## LaZn5 in P6/mmm
r²SCAN results
bulk resistivity at room temperature: 31.0 uOhm cm

## CsLiTlI3 in Cmcm
r²SCAN+rVV10 results
volume per atom: 42.4 Å^3/atom

## Ce4AmN5 in I4/mmm
r²SCAN results
N_5d(EF) of Ce in states/(eV·Ce atom): 0.27
N_4f(EF) of Ce in states/(eV·Ce atom): 1.40
N_6d(EF) of Am in states/(eV·Am atom): 0.19
N_5f(EF) of Am in states/(eV·Am atom): 1.07
N_2p(EF) of N in states/(eV·N atom): 0.038

## BeGeAs2 in I-42d, conduction-band electrons
r²SCAN+SOC results
remark: The undoped crystal's own electrons and holes change the coefficient by 10 μV/K or more up to 10¹⁸ per cm³ at 900 K, and the second set's often at heavier doping and lower temperature too. Those values hang on the gap, and on giving electrons and holes the same relaxation time. r2SCAN usually makes a gap too narrow. HSE06 gives these bands a gap of 1.19 eV
600 K Seebeck coefficient when doped to 1e+18 carriers per cubic centimeter: -525 μV K⁻¹
600 K Seebeck coefficient when doped to 1e+19 carriers per cubic centimeter: -330 μV K⁻¹
600 K Seebeck coefficient when doped to 1e+20 carriers per cubic centimeter: -161 μV K⁻¹
600 K Seebeck coefficient when doped to 1e+21 carriers per cubic centimeter: -88 μV K⁻¹

## MgB4 in Pnma
r²SCAN results
lattice vibrational free energy at 50 K: 110 meV/atom
lattice vibrational free energy at 100 K: 110 meV/atom
lattice vibrational free energy at 200 K: 106 meV/atom
lattice vibrational free energy at 298 K: 99 meV/atom
lattice vibrational free energy at 600 K: 48 meV/atom
lattice vibrational free energy at 1000 K: -69 meV/atom

## Mo2CuAl2Ga in I4/mmm
PET-OMat-S (machine-learned potential) results
formation energy: -0.01 eV/atom

## Ba2ZrGeO6 in Fm-3m
r²SCAN results
formation energy: -3.07 eV/atom

## BaCaMgAsP in Cmc21
r²SCAN and r²SCAN+rVV10 results
remark: signs depend on the cell's orientation
bare electronic contribution to r33: 2.81 pm/V
bare electronic contribution to r13: 0.28 pm/V
bare electronic contribution to r42: 0.03 pm/V
bare electronic contribution to r23: 0.03 pm/V
bare electronic contribution to r51: 0.28 pm/V

## CeBr2Cl2 in P2/c
r²SCAN+rVV10 results
cerium 5d occupation number per atom: 2.0
cerium 4f occupation number per atom: 1.0
band center ε_4f − E_VBM of occupied Ce states: -0.91 eV
bromine 4p occupation number per atom: 5.2
band center ε_4p − E_VBM of occupied Br states: -0.78 eV
chlorine 3p occupation number per atom: 5.3

## Mg3Fe2O5 in P-1
r²SCAN+U results
bulk/shear modulus ratio: 1.85
speed of longitudinal sound waves: 8.05 km/s
shear-wave speed cs: 4.51 km/s
average elastic wave velocity vm: 5.02 km/s
θD: 702 K
κph,min: 2.1 W/(m·K)

## Co6NiRh in P-6m2
r²SCAN results
11 component of the elastic stiffness tensor in Voigt notation: 343 GPa
12 component of the elastic stiffness tensor in Voigt notation: 204 GPa
13 component of the elastic stiffness tensor in Voigt notation: 134 GPa
33 component of the elastic stiffness tensor in Voigt notation: 423 GPa
44 component of the elastic stiffness tensor in Voigt notation: 88.6 GPa

## rhombohedral KIO3
HSEsol results
volume per atom: 17.2 Å^3/atom
experiment: KIO3 (P1): volume 17.76 Å³/atom (diffraction)